Simulation summary

compound	space group	system	functional	remark	result	expt.
Sr$_2$BiPdO$_6$	No. 14	-	r²SCAN	-	visible transmittance T$_{vis}$ at a film thickness of 10 nm 50 %; hyperbolic window width 0.00 eV; mean ε2 over 800–2500 nm (interband only, no Drude term) 4.8	-
LaRhAl$_{11}$	No. 2	neutral missing Al atom (next to 8 Al and 2 Rh), calculated in a cell of 26 atoms	vdW-DF-cx	-	electronic density of states near the Fermi level (within about 0.4 eV) 0.401 states/eV per atom	-
Pr4O3Br4	Pmm2	-	r²SCAN shifted to the HSE06 gap	4f levels left out	calculated blueshift of the absorption onset from the bandgap 0.46 eV; lowest photon energy with direct absorption coefficient α$_{dir}$ ≥ 10 μm⁻¹ 2.02 eV; α$_{dir}$(589 nm) 11 per μm; η$_{max}$ of an ideal 0.5 μm thick solar cell (direct transitions only) 18.7 %	-
MnFe$_3$N$_4$	No. 7	-	PBEsol	-	cell volume per atom 9.2 Å³/atom	-
BaBeSnO$_4$	No. 8	-	r²SCAN	-	average electron effective mass 0.47 m_0	-
Y$_3$Zr$_3$NbN$_8$	No. 166	-	r²SCAN	-	distance between the nearest niobium and nitrogen atoms 2.14 Å; distance between the nearest zirconium and nitrogen atoms 2.27 Å; distance between the nearest yttrium and nitrogen atoms 2.39 Å	-
Ga$_2$Te$_2$S	No. 9	-	r²SCAN+rVV10	-	F$_{vib}$(50 K) 28 meV atom⁻¹; F$_{vib}$(100 K) 23 meV atom⁻¹; F$_{vib}$(200 K) -1 meV atom⁻¹; F$_{vib}$(298 K) -35 meV atom⁻¹; F$_{vib}$(600 K) -183 meV atom⁻¹; F$_{vib}$(1000 K) -438 meV atom⁻¹	-
La$_3$Mg$_5$Ag$_2$	No. 127	-	r²SCAN	-	bulk modulus 45 GPa	-
crystalline WN on amorphous Al2O3 with 7 O/nm² between them	-	-	r²SCAN with HSE06 band edges	a learned potential made the glass; doubtful	p-SBH 2.475 eV	-
SrAu$_6$Bi$_2$	No. 71	-	r²SCAN	-	density of states at the Fermi level with spin-orbit coupling 0.39 per eV per atom	-
NaO₁₂Pu₃Rb₂	R3̄m	-	r²SCAN+U	-	Rb 4p orbital occupancy per atom 6.0; occupied Rb 4p band center relative to the valence band maximum -9.46 eV; Pu 6d orbital occupancy per atom 1.6; occupied Pu 6d band center relative to the valence band maximum -3.45 eV; Pu 5f orbital occupancy per atom 4.8; occupied Pu 5f band center relative to the valence band maximum -1.99 eV	-
CrSeS	No. 11	-	r²SCAN+rVV10	-	cell volume per atom 18.8 Å³/atom	-
Ge$_2$SeS	No. 14	-	HSE06	-	calculated band gap E$_g$ 0.86 eV	Ge2SeS (alloy, Pnma): band gap = 1.38 eV (polarised absorption and photoreflectance)
AuPS$_4$	No. 2	holes	HSE06 + spin-orbit coupling	-	maximum S²σ/τ at 300 K 4.5 ×10¹⁰ W/(m K² s); maximum S²σ/τ at 600 K 11 ×10¹⁰ W/(m K² s); maximum S²σ/τ at 900 K 16 ×10¹⁰ W/(m K² s)	-
Cu2ZnGeSe2S2	Pmn21	N on Se's site	HSE06	-	acceptor level (0/−1) above E$_v$ 0.06 eV; acceptor level (0/−1) below E$_c$ 1.40 eV	-
La$_2$MgIrO$_6$	No. 148	-	r²SCAN	-	atomization energy per atom with SOC 6.07 eV atom⁻¹	-
tetragonal TiSb$_2$(101) on fcc Cu(100), lattice match 3	-	-	r²SCAN+rVV10	-	work of separation per unit area 2.07 J/m^2; shortest nearest-neighbour distance across the interface 2.47 Å; Φ(TiSb$_2$) − Φ(Cu) -0.129 eV	-
Rb$_2$Np$_3$HfO$_{12}$	No. 166	-	r²SCAN	-	Np-site μ$_{spin}$ magnitude (incl. SOC) 0.92 μB	-
LaHPo	No. 187	missing Po atom, in the growth limit that most favours this defect	r²SCAN with HSE06 band edges	further charges may be stable	formation energy (charge +2, Fermi level at VBM) -1.50 eV; formation energy (charge +1, Fermi level at VBM) -0.48 eV; formation energy (charge 0, Fermi level at VBM) 1.31 eV	-
Na3NpZr2N6	C2/m	-	r²SCAN	-	hull distance 28 meV atom⁻¹; cohesive energy 5.16 eV atom⁻¹; crystal density 5.93 g/cc; formation energy with SOC -1.216 eV atom⁻¹	-
TlSrScCl6	P-31c	-	r²SCAN+rVV10	-	electron effective mass in the ab plane 4.0 m_0; electron mass parallel to the c-axis 2.8 m_0	-
BaSrCu4	Immm	-	r²SCAN	-	heat of formation -0.01 eV atom⁻¹	-
Sc$_{11}$Zn$_4$Al$_9$	No. 65	-	r²SCAN	-	electric field gradient (EFG) V$_{zz}$ at zinc nuclei 1.39 ×10²¹ V/m²; EFG asymmetry (Zn) 0.26; Zn quadrupolar coupling constant C$_Q$ (absolute value) 4.10 MHz; highest Zn NQR frequency 1.21 MHz	-
orthorhombic KNbO$_3$(010) on cubic Si(100), lattice match 4	-	-	r²SCAN+rVV10	-	work of separation per unit area 1.36 J/m^2; shortest nearest-neighbour distance across the interface 1.68 Å	-
WSnS$_4$	No. 8	sheet, 1-layer-thick film	HSE06	-	electronic density of states near the Fermi level (within about 0.2 eV) 0.196 states/eV per atom	-
SrAg$_2$F$_{11}$	No. 140	-	r²SCAN	-	hull distance 37 meV atom⁻¹; cohesive energy 2.81 eV atom⁻¹; crystal density 3.93 g/cc	-
Ta$_3$MnAl$_2$C	No. 227	-	r²SCAN	-	C 2p orbital occupancy per atom 3.3; C 2p-band center vs. E$_F$ (occupied states) -4.65 eV	-
ZrGe$_2$O$_6$	No. 15	-	r²SCAN	-	mean on-site interatomic force constant (IFC) for Zr 400 N/m; mean on-site interatomic force constant (IFC) for Ge 593 N/m; mean on-site interatomic force constant (IFC) for O 281 N/m	-
SrPbP	No. 129	-	r²SCAN	-	heat of formation -0.84 eV atom⁻¹	-
Ca$_2$PdZn$_3$Ga$_4$	No. 115	-	r²SCAN	-	C$_{abs}$/V of a small sphere in water (400–700 nm) 21 μm²/μm³; C$_{abs}$/V of a small sphere in water (700–1350 nm) 4.4 μm²/μm³	-
Ag2Al2Te3Se	C2	F on Se's site	HSE06	-	transition level (+1/−1) above E$_v$ 1.20 eV; transition level (+1/−1) below E$_c$ 0.87 eV	-
Tb$_2$Ru$_3$Ge$_5$	No. 72	-	r²SCAN	-	real part of the relative permittivity at 633 nm 10; imaginary dielectric function ε$_2$(633 nm) 16	-